## MnScWO6 (#102)
r²SCAN+U results
Curie Weiss temperature: -9.5 K

## BaMg2PtAg (#107), (110) surface, outermost layer half a plane of Mg, subsurface BaPtAg
DFT-r2SCAN results
work function: 3.18 eV

## chalcopyrite copper gallium ditelluride (#122)
r²SCANh results
calculated least direct gap: 1.34 eV
measured: band gap 1.23 eV (chalcopyrite)

## alpha-quartz SiO2 (P3221), Ga on Si's site next to Sn on Si's site
DFT-HSE06 results
remark: the host may rearrange around Ga_Si–Sn_Si(+1)
net spin moment (charge +1): 2 μB

## W2NiIr (#47)
DFT-r2SCAN results
nearest neighbours (W–W): 2.61 Å
nearest neighbours (Ni–Ir): 2.67 Å

## Hf3ZrNb2Al2 (#187)
DFT-r2SCAN results
remark: the magnetic order is undecided
largest atomic moment: 0.10 μB
magnetisation: 0.01 T
size of the spin polarisation at Fermi level: 5 %

## La2Ni2Zn (#71)
DFT-PBEsol results
shear modulus: 22 GPa
Young's modulus: 61 GPa

## C6H12N6O9Pb (#2)
r²SCAN+rVV10 results
electrons per atom (filled shells, Pb 6s): 1.9
band centre from the valence band top (filled shells, Pb 6s): -5.12 eV
electrons per atom (filled shells, Pb 6p): 0.9
band centre from the valence band top (filled shells, Pb 6p): -3.90 eV
electrons per atom (filled shells, C 2p): 2.4
band centre from the valence band top (filled shells, C 2p): -5.88 eV

## K8SnSb4 (#227)
r²SCAN+rVV10 results
volume: 41.1 Å³ per atom
measured: volume 41.48 Å³/atom (diffraction)

## Pd3PtNi6 (#6), Pm atomic arrangement with 18% mixed pairs
r²SCAN+rVV10 results
magnetic moment: 0.63 μB per atom

## In4Bi3Sb (#107)
DFT (LDA) results
volume: 28.3 Å³ per atom

## YOF (yttrium oxide fluoride) (#70)
DFT-r2SCAN results
remark: has imaginary modes
most imaginary phonon frequency: -104 cm-1
highest phonon frequency: 609 cm-1
highest longitudinal phonon frequency at gamma: 609 cm-1